- Cd6 In2 Li3 Se8 Te4 Tl1 in #81: r²SCAN+rVV10 V/N 29 Å3/atom
- KBa4Cl10 in C2/m: r²SCAN+rVV10 V/N 32 Å3/atom
- Na1 O5 S3 U3 in #189: r²SCAN V/N 18 Å3/atom
- Ir1 Pd1 Se6 in #2: r²SCAN+rVV10 V/N 23 Å3/atom
- Cr1 Mg1 O6 Pb2 in #87: PET-MAD-S 1.6 (machine-learned potential) V/N 12 Å3/atom
- Mg5 Sr1 Te6 in #12: MACE-MPA-0 (machine-learned potential) V/N 29 Å3/atom
- Mg3 Mo1 N3 in #63, biaxial ε_∥ = +0.8%, (001) plane: r²SCAN-L V/N 12 Å3/atom
- Al1 Cd1 N1 O1 in #29: r²SCAN V/N 13 Å3/atom
- Cr3Si-type V3Ge: PET-OMat-S (machine-learned potential) V/N 14 Å3/atom [experimental value: volume 13.55 Å³/atom (diffraction)]
- Ge1 Si7 in #215: r²SCAN+rVV10 V/N 20 Å3/atom
- As1 Ga1 In2 P1 Sb1 in #8: r²SCAN V/N 28 Å3/atom
- As3 In4 N1 in #156, uniaxially strained by +2% along [0001]: r²SCAN+rVV10 V/N 25 Å3/atom